SnIn2Na2Se6 (space group C2/m)
functional: r2SCAN+rVV10
calculated band gap: 1.16 eV

In4NAs3 (space group Amm2), -2.25% biaxial strain in the (001) plane
functional: HSEsol
calculated band gap: 0.00 eV

B-tantalum pentoxide (space group C2/c), (001) plane strained biaxially by +1.5%, remaining dimensions unchanged
functional: evGW0@r2SCAN
calculated band gap: 4.75 eV
experiment: unstrained Ta2O5 (Amm2): band gap = 4.0 eV (powder, diffuse reflectance)

PtBaS3 (space group P6_3/mmc)
functional: HSE06 hybrid DFT
calculated band gap: 1.56 eV

C4H7N3O2S (space group P2/c)
functional: HSE06 hybrid DFT
calculated band gap: 4.19 eV

Li2Ti2Pt2GaAl (space group P-4m2)
functional: HSE06 hybrid DFT
calculated band gap: 1.68 eV

Ba2SrAs4 (space group Fdd2)
functional: HSE06 hybrid DFT
calculated band gap: 1.18 eV

ZrCrBa2O6 (space group I4/mmm)
functional: HSE06 hybrid DFT
calculated band gap: 1.79 eV

Zn2CdMgTe4 (space group I-42m)
functional: HSE06 hybrid DFT
calculated band gap: 2.24 eV

CeMgS3 (space group P21/m)
functional: r2SCAN meta-GGA
calculated band gap: 0.14 eV

UHgRbCl6 (space group P-31c)
functional: HSE06 hybrid DFT
calculated band gap: 1.46 eV

SrCa2Al4O9 (space group R32)
functional: evGW0@r2SCAN
calculated band gap: 5.28 eV

Sn2ZnMgSb4 (space group I-4), 1/1 superlattice
functional: evGW@r2SCAN
calculated band gap: 0.75 eV

CuBaTeF (space group P4/nmm), with r2SCAN cell and atomic positions
functional: CAM-B3LYP
calculated band gap: 4.54 eV
experiment: band gap = 2.3 eV (298 K, bulk sample)

Ag4Cu4Al8OTe15 (space group P1)
functional: HSEsol
calculated band gap: 2.17 eV

HfY2Ca2CO2N2 (space group I4/mmm)
functional: r2SCAN meta-GGA
calculated band gap: 0.00 eV

Al4GaSc3N8 (space group Cm), ε_biax = -1% in the (010) plane
functional: MS-B86bl
calculated band gap: 3.43 eV

Ni(UO2)2(AsO4)2·12H2O (space group P-1)
functional: HSE06 hybrid DFT
calculated band gap: 4.22 eV

CaLaPuN3 (space group P21/m)
functional: HSE06 hybrid DFT
calculated band gap: 1.31 eV

CuNiCaSi2 (space group I-4m2)
functional: HSE12s
calculated band gap: 0.00 eV

CsAs3O6 (space group C2/c)
functional: HSE06 hybrid DFT
calculated band gap: 5.10 eV

In3Mg2La3 (space group Immm)
functional: r2SCAN meta-GGA
calculated band gap: 0.00 eV

Au3BaSi (space group I4mm)
functional: HSE06 hybrid DFT
calculated band gap: 0.00 eV

KTlCa2F8 (space group Pmmm)
functional: r2SCAN meta-GGA
calculated band gap: 2.85 eV